First-principles data

We ran r²SCAN on BaCo2GeAs in I4mm, #107 (remark: The state that began with all its spins parallel has moments of quite other sizes, and lies 30 meV per spin above this order in r2SCAN, which is far less than in the model. So its spins don't follow the model, and none of these values can be relied on) and found that its TCW is -440 K. We ran r2SCAN+rVV10 shifted to the HSE06 gap on C10H10N4O6Zn in P2_1/c, #14 and found that its direct absorption edge (α = 1 μm⁻¹) is 4.16 eV, its computed onset energy in excess of the band gap Eg is 0.06 eV, its direct absorption edge (α = 10 μm⁻¹) is 5.44 eV, its optical absorption coefficient for vertical transitions at a wavelength of 589 nm is 0.00 per μm and its ideal solar cell efficiency for a 0.5 μm thick absorber with direct absorption only is 0.0 %. When rock salt scandium nitride is calculated with r²SCAN, the bulk modulus is 213 GPa. In experiments on it, the bulk modulus is 221 GPa (powder, synchrotron XRD in a diamond anvil cell to 53.9 GPa). We ran r2SCANh on orthorhombic perovskite scandium chromite and found that its computed min. direct gap is 3.82 eV, its D_calc is 4.87 g cm⁻³ and its ΔE vs. competing phases is 22 meV/atom. We ran r2SCAN+U on Sr2FeAs2O6 in C2/m, #12 and found that its elastic tensor component C11 is 150 GPa, its elastic tensor component C12 is 43.7 GPa, its elastic tensor component C13 is 47.8 GPa, its elastic tensor component C22 is 154 GPa, its elastic tensor component C23 is 2.2 GPa and its elastic tensor component C33 is 96.0 GPa. We ran r²SCAN on Ca2YCu9 in R-3m, #166 and found that its Y 4d orbital occupancy per atom is 2.2, its occupied Y 4d band center relative to the Fermi level is -2.72 eV, its Cu 3d orbital occupancy per atom is 9.8 and its occupied Cu 3d band center relative to the Fermi level is -3.22 eV. When a pair of C_N and N_C antisite defects in Zr3CN2 in Immm, #71 (charge: 0) is calculated with r²SCAN, the close anti-site pair energy is 0.07 eV. When Ca on Ga's site next to a vacancy of N in wurtzite GaN in P63mc is calculated with HSE06, the binding energy Eb (positive means attraction) for (Ca_Ga-V_N)[+2] from Ca_Ga[0] + V_N[+2] is 2.30 eV, the binding energy Eb (positive means attraction) for (Ca_Ga-V_N)[+1] from Ca_Ga[0] + V_N[+1] is 1.80 eV and the binding energy Eb (positive means attraction) for (Ca_Ga-V_N)[0] from Ca_Ga[-1] + V_N[+1] is 1.38 eV. We ran HSE06 on NaAs3O4I2 in Amm2 (at 8 GPa) and found that its computed minimum direct band gap is 2.226 eV and its hole effective mass mh* harmonically averaged over directions is 0.482 m0. When PtSbAs in P21/c is calculated with SevenNet-l3i5 (machine-learned potential), the lowest q = 0 optical phonon frequency ν_opt (minus sign if imaginary) is 52.67 cm^-1. We ran r²SCAN on Ti2Fe3Al in P63/mmc and found that its colour parameter L* is 80, its a* (CIELAB colour) is 0.00, its CIE b* is 2 and its CIELAB chroma C* is 2. We ran HSE06+BSE on LiC2HO2 in P-1 (+3% uniaxial strain along [100]) and found that its ground-state direct-exciton binding energy is 2.689 eV. We ran r2SCAN+rVV10 with HSE06 band edges on Os(0001) on Na2O(111) (antifluorite structure) and found that its Ec − EF at the interface is 2.54 eV. When WCo5Ir2B2 in C2/m, #12 is calculated with r²SCAN (remark: the magnetic order is undecided), the magnetic moment per atom is 0.75 μB per atom. We ran GGA-PBEsol on Rb3NiO2 in P4_2/mnm, #136 and found that its magnetic moment per atom is 0.17 μB per atom. We ran r²SCAN on ordered RuAs0.5P1.5 in Pm, #6 and found that its CB effective mass me* at 9° from the a* direction is 0.43 m0, its electron effective mass along the b axis is 0.74 m0 and its me* at 9° from c is 1.8 m0. When Ca2Pd3As2 in C2/m is calculated with r²SCAN, the Fermi-level DOS projected onto Ca 3d orbitals (per eV per Ca atom) is 0.34, the Fermi-level DOS projected onto Pd 4d orbitals (per eV per Pd atom) is 0.27, the Fermi-level DOS projected onto As 4s orbitals (per eV per As atom) is 0.054 and the Fermi-level DOS projected onto As 4p orbitals (per eV per As atom) is 0.45. We ran r2SCAN+rVV10 on I41/amd Sn(100) on P21/c MoO2(10-1), fit 4 and found that its work of separation (WoS) is 0.720 J/m2, its shortest interatomic distance across the interface is 2.17 Å and its contact potential difference V_CPD is -0.626 eV. When Cu2HgGeTe3S in Cm, #8 is calculated with r2SCAN with spin–orbit coupling (remark: The undoped crystal's own electrons and holes change the coefficient by 10 μV/K or more up to 10²⁰ per cm³ at 300 K, up to 10²⁰ at 600 K and up to 10²⁰ at 900 K, and the second set's often at heavier doping and lower temperature too. Those values, of which some even have their sign reversed, hang on the overlap, and on giving electrons and holes the same relaxation time. r2SCAN can close a real gap. HSE06 gives these bands a gap of 0.27 eV), the intrinsic charge-carrier density (ni, 300 K) is 1.9e+19 cm⁻³, the intrinsic charge-carrier density (ni, 600 K) is 3.1e+19 cm⁻³ and the intrinsic charge-carrier density (ni, 900 K) is 5.3e+19 cm⁻³. When Ni3RuSi2 in Pmc2_1, #26 is calculated with r²SCAN, the ratio of absorption cross-section to particle volume for a small sphere suspended in water at wavelengths of 400 to 700 nm is 14 μm²/μm³ and the ratio of absorption cross-section to particle volume for a small sphere suspended in water at wavelengths of 700 to 1350 nm is 4.8 μm²/μm³. We ran r²SCAN on Sc4Pt3In in P4/mmm, #123 and found that its bare conduction-electron plasma energy Ep is 4.98 eV, its minimum unscreened ħω_p over polarizations is 4.81 eV, its lowest plasmon energy is 12.27 eV, its −ε′/ε″ (633 nm) is 0.50, its fraction of incident sunlight absorbed by an opaque specimen is 41 % and its visible transmittance T_vis at a film thickness of 10 nm is 55 %. We ran r²SCAN on Sc4Mn2Zn3C3 in C2/c, #15 and found that its mean net atomic charge of Sc from Bader analysis is 1.62 e, its mean net atomic charge of Mn from Bader analysis is 0.74 e, its mean net atomic charge of Zn from Bader analysis is -0.76 e and its mean net atomic charge of C from Bader analysis is -1.89 e. When CsKTeF6 in P3, #143 is calculated with r²SCAN, the effective mass of holes in the c direction is 7.2 m0. We ran r²SCAN on WIr3Ga2 in P4/mmm, #123 and found that its Fermi-level DOS projected onto W 5d orbitals (per eV per W atom) is 0.62, its Fermi-level DOS projected onto Ir 5d orbitals (per eV per Ir atom) is 0.32, its Fermi-level DOS projected onto Ga 4s orbitals (per eV per Ga atom) is 0.048 and its Fermi-level DOS projected onto Ga 4p orbitals (per eV per Ga atom) is 0.11. When RbUO3 in Pm-3m is calculated with SevenNet-l3i5 (machine-learned potential), the lowest q = 0 optical phonon frequency ν_opt (minus sign if imaginary) is 98.53 cm^-1. When C10H22MgN4O16P4 in P-1, #2 (P = 8 GPa) is calculated with LDA, the computed minimum direct band gap is 4.245 eV. We ran HSE06 on a Ga monovacancy (VGa) in β-gallium(III) oxide in C2/m, #12 (remark: v_Ga can rearrange into a lower defect) and found that its total magnetisation (charge state -1) is 2 μ_B and its total magnetisation (charge state -3) is 0 μ_B. We ran r2SCAN+rVV10 and r2SCAN on bismuth disulfide in C2/m, #12 and found that its vibrational frequency with the highest IR intensity is 83 cm^-1, its integrated intensity of the strongest infrared absorption band is 791 km/mol, its total infrared absorption intensity is 1619 km/mol and its frequency of the highest polar LO mode is 300 cm^-1. We ran r²SCAN on Rb4Nd3ErO8 in R-3m and found that its electron density-of-states effective mass is 1.0 m0, its effective density of states at the conduction band edge at room temperature is 2.6e+19 cm⁻³ and its energy separation to the next conduction band is 0.00 eV. We ran r²SCAN on LiCu2SbS4 in I-42m and found that its root-mean-square displacement of lithium along the c axis at 298 K is 0.150 Å, its root mean square atomic displacement (Li, ⊥ c, 298 K) is 0.141 Å, its root-mean-square displacement of copper along the c axis at 298 K is 0.135 Å, its root mean square atomic displacement (Cu, ⊥ c, 298 K) is 0.135 Å, its root-mean-square displacement of antimony along the c axis at 298 K is 0.091 Å and its root mean square atomic displacement (Sb, ⊥ c, 298 K) is 0.099 Å. We ran r²SCAN on MnAg2Au9 in P4/mmm, #123 and found that its computed bandgap energy is 0.00 eV. When HfTi2Ge in Cmcm, #63 is calculated with r²SCAN, the bulk modulus is 130 GPa.